Calculated properties

r²SCAN gives MgAg5 in F-43m a density of states within about 0.2 eV of the Fermi level of 0.337 states/eV per atom.
DFT-LDA gives W2CuNi in Pmm2 a density of states within about 0.2 eV of the Fermi level of 0.739 states/eV per atom and a mean Fermi velocity of 3.443 10⁵ m/s.
WC gives Sc2AgGa in Fm-3m (remark: doubtful: the average over energy may be far from the value at the Fermi level itself, and can even change the other way) a density of states within about 0.2 eV of the Fermi level of 0.834 states/eV per atom.
DFT-LDA predicts that WP in P63/mmc has a density of states within about 0.2 eV of the Fermi level of 0.808 states/eV per atom.
GGA-PBEsol predicts that Co4NiPd3 in R-3m has a density of states within about 0.2 eV of the Fermi level of 1.082 states/eV per atom, a spin polarisation near the Fermi level of -74.06 % and a largest spin moment on one atom of 1.908 μB.
WC gives SrPt2B2C in I4/mmm a density of states within about 0.2 eV of the Fermi level of 0.146 states/eV per atom.
HSE gives YScC in P2/m (+1.6% [010] uniaxial strain) a density of states within about 0.2 eV of the Fermi level of 0.437 states/eV per atom, an energy relative to the unstrained cell of 2.550 meV/atom and a uniaxial stress, positive in tension of 2.623 GPa.
HSE12s predicts that the (10-10) surface of Sc6PtSe2 in P-62m (6.5 Å film) has a density of states within about 0.2 eV of the Fermi level of 0.913 states/eV per atom.
HISS gives PbZn4SeTe4 in I4/mmm a density of states within about 0.2 eV of the Fermi level of 0.273 states/eV per atom.
HSE predicts that WIr in Cmmm (on the lattice of VIr) has a density of states within about 0.2 eV of the Fermi level of 0.516 states/eV per atom and a mean Fermi velocity of 5.294 10⁵ m/s.
HSE gives Mn4SnC2As in P-6m2 (using the Mn4GeC2As cell parameters) a density of states within about 0.2 eV of the Fermi level of 0.398 states/eV per atom, a spin polarisation near the Fermi level of 10.37 % and a largest spin moment on one atom of 3.622 μB.
PBEsol+D3 predicts that the (010) facet of Ca2AuGa in Amm2 (thickness t = 8.2 Å) has a density of states within about 0.2 eV of the Fermi level of 0.868 states/eV per atom.
vdW-DF2 gives CaIr2O6 in P-31m (using the BaIr2O6 cell parameters) a density of states within about 0.2 eV of the Fermi level of 0.852 states/eV per atom, a spin polarisation near the Fermi level of 57.94 % and a largest spin moment on one atom of 0.567 μB.
rev-vdW-DF2 gives VRuPdSi3 in Pmm2 a density of states within about 0.2 eV of the Fermi level of 0.483 states/eV per atom.
DFT-LDA gives TiWCo5Pt in Pmm2 a density of states within about 0.2 eV of the Fermi level of 0.923 states/eV per atom.
HSE gives MnP-type NiSi in Pnma (+2.25% uniaxial strain along [010]) a density of states within about 0.2 eV of the Fermi level of 0.175 states/eV per atom, an energy relative to the unstrained cell of 2.845 meV/atom and a uniaxial stress, positive in tension of 2.736 GPa.
OFR2 gives ZrTe2 in P63mc (+2.4% uniaxial strain along [11-20]) a density of states within about 0.2 eV of the Fermi level of 0.267 states/eV per atom.
OFR2 gives Ni3Si in Pm-3m a density of states within about 0.2 eV of the Fermi level of 0.559 states/eV per atom and a mean Fermi velocity of 1.526 10⁵ m/s.
HSE predicts that MoMn2Al5 in I4/mmm (-4.5% uniaxial strain along [100], other dimensions held) has a density of states within about 0.2 eV of the Fermi level of 0.297 states/eV per atom, a spin polarisation near the Fermi level of -10.34 % and a largest spin moment on one atom of 3.558 μB.
AM05 predicts that a thin (10-11)-oriented layer of Co2PdNi2 (thickness t ≈ 9 Å (ordered-cell indices), Cu substitution at the outermost Pd sites) has a density of states within about 0.2 eV of the Fermi level of 1.286 states/eV per atom, a spin polarisation near the Fermi level of -72.65 % and a largest spin moment on one atom of 1.905 μB.
HSE predicts that B8 AlAs (+2% uniaxial deformation along [0001], cell otherwise fixed) has a density of states within about 0.2 eV of the Fermi level of 0.171 states/eV per atom, a mean Fermi velocity of 6.728 10⁵ m/s, an energy relative to the unstrained cell of 3.736 meV/atom and a uniaxial stress, positive in tension of 3.304 GPa.
r²SCAN predicts that Y5LiIn4 in P4/mmm (+1.6% [100] uniaxial strain) has a density of states within about 0.2 eV of the Fermi level of 0.695 states/eV per atom, an energy relative to the unstrained cell of -0.199 meV/atom and a uniaxial stress, positive in tension of -0.132 GPa.
HSE gives BaCuAl2 in R-3m (on the lattice of BaPtAl2) a density of states within about 0.2 eV of the Fermi level of 0.641 states/eV per atom and a mean Fermi velocity of 4.751 10⁵ m/s.
vdW-DF2 predicts that Co2S in Cmcm (at 6 GPa) has a density of states within about 0.2 eV of the Fermi level of 1.138 states/eV per atom.
GGA-PBEsol gives Heusler TiCo2Al in Fm-3m (+1.2% biaxial strain parallel to (001)) a density of states within about 0.2 eV of the Fermi level of 0.503 states/eV per atom, a mean Fermi velocity of 2.855 10⁵ m/s, a spin polarisation near the Fermi level of 56.90 %, a largest spin moment on one atom of 0.577 μB, an energy relative to the unstrained cell of 3.193 meV/atom and a mean in-plane stress, positive in tension of 3.585 GPa. In the lab, unstrained TiCo2Al (Fm-3m) shows an ordered moment of 0.35 μB (for Co).
TM predicts that Fe2Co4Si3Ge in Pmm2 has a density of states within about 0.2 eV of the Fermi level of 0.674 states/eV per atom, a spin polarisation near the Fermi level of -15.41 % and a largest spin moment on one atom of 2.083 μB.
DFT-LDA predicts that Ag4SnSb in P4/mmm (remark: doubtful) has a density of states within about 0.2 eV of the Fermi level of 0.313 states/eV per atom.
HISS predicts that La4Mg3Ga in R-3m has a density of states within about 0.2 eV of the Fermi level of 0.915 states/eV per atom.
GGA-PBEsol predicts that the (100) facet of perovskite RbCuF3 in I4/mcm (thickness t = 8.8 Å) has a density of states within about 0.2 eV of the Fermi level of 0.253 states/eV per atom.
LAK predicts that BaLaCuO4 in I4mm has a density of states within about 0.2 eV of the Fermi level of 0.268 states/eV per atom.
DFT-LDA predicts that TaS2 in R-3m (+2.25% shear, axes [11-20] and [0001]) has a density of states within about 0.2 eV of the Fermi level of 0.534 states/eV per atom and a mean Fermi velocity of 4.990 10⁵ m/s.
GGA-PBEsol gives Hf2CoNiSi4 in Pm a density of states within about 0.2 eV of the Fermi level of 0.341 states/eV per atom.